Calculated properties

formula & space group & theory & result & expt. \\
\hline
lanthanum magnesium germanide (LaMgGe) & P4/nmm & r2SCAN & convex hull distance ΔE$_{hull}$ 1 meV per atom; cohesive energy (E$_{coh}$) 3.89 eV per atom; DOS at E$_{F}$ 0.30 per eV per atom; bare linear specific-heat coefficient γ$_{b}$ 2.10 mJ/(mol K²); crystal density 5.26 g/cm3 & - \\
intermetallic Ca$_{4}$AgSn$_{3}$ & P4/mmm & r2SCAN & convex hull distance ΔE$_{hull}$ 74 meV per atom; cohesive energy (E$_{coh}$) 3.24 eV per atom; DOS at E$_{F}$ 0.30 per eV per atom; bare linear specific-heat coefficient γ$_{b}$ 5.68 mJ/(mol K²); crystal density 4.74 g/cm3; formation enthalpy with spin-orbit coupling -0.615 eV per atom & - \\
titanium niobium germanide (Ti$_{2}$Nb$_{3}$Ge$_{3}$) & Cmcm & r2SCAN & convex hull distance ΔE$_{hull}$ 49 meV per atom; cohesive energy (E$_{coh}$) 5.65 eV per atom; DOS at E$_{F}$ 0.73 per eV per atom; bare linear specific-heat coefficient γ$_{b}$ 13.84 mJ/(mol K²); crystal density 7.55 g/cm3 & - \\
ScS & P63/mmc & r2SCAN & convex hull distance ΔE$_{hull}$ 100 meV per atom; cohesive energy (E$_{coh}$) 5.51 eV per atom; DOS at E$_{F}$ 0.43 per eV per atom; bare linear specific-heat coefficient γ$_{b}$ 2.02 mJ/(mol K²); crystal density 3.58 g/cm3 & ScS (Fm-3m): Sommerfeld coefficient 5.16 mJ/(mol K²) (below 9 K, from the specific heat, on a polycrystal), density 3.59 g/cm³ (pycnometry) \\